Calculated properties

- SrNH (space group Pnma), Li on Sr's site, in the growth that favours it most: r²SCAN with HSE06 band edges (remark: further charges may be stable) energy of formation for net charge +1 with the electron chemical potential at the VBM 1.81 eV, energy of formation for net charge -1 with the electron chemical potential at the VBM 2.54 eV
- amorphous Al92Si8 oxide: r²SCAN+rVV10 (remark: a learned potential made the glass; this method failed its lab check; its conductivities tend to be low) Allen–Feldman thermal conductivity κ_AF at T = 100 K 0.559 W/m·K, Allen–Feldman thermal conductivity κ_AF at T = 150 K 0.911 W/m·K, Allen–Feldman thermal conductivity κ_AF at T = 200 K 1.19 W/m·K, Allen–Feldman thermal conductivity κ_AF at T = 250 K 1.39 W/m·K, Allen–Feldman thermal conductivity κ_AF at T = 400 K 1.74 W/m·K, Allen–Feldman thermal conductivity κ_AF at T = 500 K 1.86 W/m·K
- F6RhSb (space group Fm-3m): r²SCAN + spin-orbit coupling SOC-induced split-off energy of the valence band 0.23 eV, hole-band spin splitting 0.00 meV, spin-splitting parameter α of the valence band 0.00 eV Å, spin splitting of the conduction band 0.00 meV, spin-splitting coefficient α_CB 0.00 eV Å
- Cu2Ga2Se3Te (space group C2), +1.2% shear strain between [100] and [010]: DD-r²SCANH+SOC computed E_gap 1.14 eV
- La2S6ScY (space group P2_1/c), conduction electrons: r²SCAN + spin-orbit coupling largest ratio of power factor to scattering time at 300 K 11 ×10¹⁰ W/(m K² s), largest ratio of power factor to scattering time at 600 K 20 ×10¹⁰ W/(m K² s), largest ratio of power factor to scattering time at 900 K 25 ×10¹⁰ W/(m K² s)
- NaPSr (space group P-62m): r²SCAN+rVV10 Pugh ratio (K/G) 1.30, longitudinal wave velocity 5.23 km/s, transverse wave speed c_T 3.22 km/s, average sound speed v_avg 3.55 km/s, Debye characteristic temperature 362 K, minimum phonon thermal conductivity 0.76 W/m·K
- rock-salt CaSe (space group Fm-3m): r²SCAN+rVV10 electron effective mass 0.40 m_0
- Ga2MgPtSr (space group Imm2): r²SCAN (remark: metallic, and in good metals electrons carry most of the heat) Pugh ratio (K/G) 2.52, longitudinal wave velocity 3.82 km/s, transverse wave speed c_T 1.95 km/s, average sound speed v_avg 2.18 km/s, Debye characteristic temperature 234 K, minimum phonon thermal conductivity 0.56 W/m·K
- cubic KCdF3 (space group Pm-3m), on the lattice of RbCdF3: MS-B86bl (remark: doubtful) direction-averaged hole mass m_h (harmonic mean) 1.108 m_0
- Bi4S3Se3 (space group Pmc2_1), Se-on-S antisite defect (Se_{S}), site 2b at 0.5 0.45 0.27, in the growth that favours it most: r²SCAN+rVV10 with HSE06 band edges (remark: further charges may be stable) midgap formation energy -0.02 eV
- Ga3Mg3Ru2 (space group P-62m): r²SCAN bulk modulus 106 GPa
- Co25Ni4 (space group I-43m): r²SCAN ratio of the second-largest to the largest principal plasma energy 1, fraction of incident solar radiation absorbed by a flat surface 33 %, luminous transmittance in daylight (200 nm film) 0.00 %, negative of the ratio of the real to the imaginary part of the permittivity at 555 nm 0.06, R at 555 nm 56 %, ΔR between polarizations at 555 nm 0 points
- AuZn5 (space group Cm): r²SCAN Fermi-level density of states 0.18 per eV per atom
- Br7Na3Pu (space group Cm): r²SCAN+U atomic volume 35.8 Å3/atom
- In6WO12 (space group R-3), W 4f core level, reference: tungsten, in space group 229: r²SCAN binding energy with respect to the top of the valence band 32.89 eV, BE shift 1.49 eV, core-level shift in the initial-state approximation 0.23 eV, screening contribution to ΔE_B 1.26 eV
- orthorhombic perovskite CaO3Zr, +0.8% biaxial strain in the (010) plane: r²SCAN atomic volume 13.1 Å3/atom [measured: unstrained CaO3Zr (Pnma): volume 12.87 Å³/atom (diffraction)]
- IrRh3Zn4 (space group P4/mmm): r²SCAN wavelength of the dip in reflectivity 590 nm, reflectance at the local minimum of the reflection spectrum 41 %
- Sr5P4 (space group Cmce), electrons: r²SCAN + spin-orbit coupling (remark: The undoped crystal's own electrons and holes change the coefficient by 10 μV/K or more up to 10¹⁸ per cm³ at 900 K, and the second set's often at heavier doping and lower temperature too. Those values hang on the gap, and on giving electrons and holes the same relaxation time. r2SCAN usually makes a gap too narrow. HSE06 gives these bands a gap of 1.49 eV) thermopower at 900 K for a doping level of 1e+18 cm⁻³ -436 uV/K, thermopower at 900 K for a doping level of 1e+19 cm⁻³ -578 uV/K, thermopower at 900 K for a doping level of 1e+20 cm⁻³ -386 uV/K, thermopower at 900 K for a doping level of 1e+21 cm⁻³ -183 uV/K
- As4HgIn4Se (space group R3m): r²SCAN + spin-orbit coupling (remark: The undoped crystal's own electrons and holes change the coefficient by 10 μV/K or more up to 10¹⁹ per cm³ at 300 K, up to 10¹⁹ at 600 K and up to 10²⁰ at 900 K, and the second set's often at heavier doping and lower temperature too. Those values, of which some even have their sign reversed, hang on the gap, and on giving electrons and holes the same relaxation time. r2SCAN can close a real gap) carrier concentration n = p in the undoped material at 300 K 4.2e+17 per cm³, carrier concentration n = p in the undoped material at 600 K 1.9e+18 per cm³, carrier concentration n = p in the undoped material at 900 K 5e+18 per cm³
- I41/amd YSi2(101) on R-3m Bi2Te3(0001): r²SCAN+rVV10 shortest nearest-neighbour distance across the interface 2.95 Å
- AsP3 (space group Pm), at 300 K: r²SCAN+rVV10 ω at 50% κ_ph accumulation 99 cm^-1, ω at 90% κ_ph accumulation 205 cm^-1
- C16H16CdN6O8 (space group P-1): r²SCAN+rVV10 nitrogen 2p occupation number per atom 2.9, N 2p-band center vs. VBM (occupied states) -5.40 eV, hydrogen 1s occupation number per atom 0.7, H 1s-band center vs. VBM (occupied states) -5.55 eV
- NiAu6Zn5 (space group Immm): r²SCAN computed E_gap 0.00 eV
- BAs(110) [F-43m]/CuAlO2(01-12) [R-3m] heterointerface: r²SCAN+rVV10 with HSE06 band edges valence band discontinuity ΔE_v (positive if higher in the film) 1.11 eV, conduction band discontinuity ΔE_c (positive if higher in the film) -0.63 eV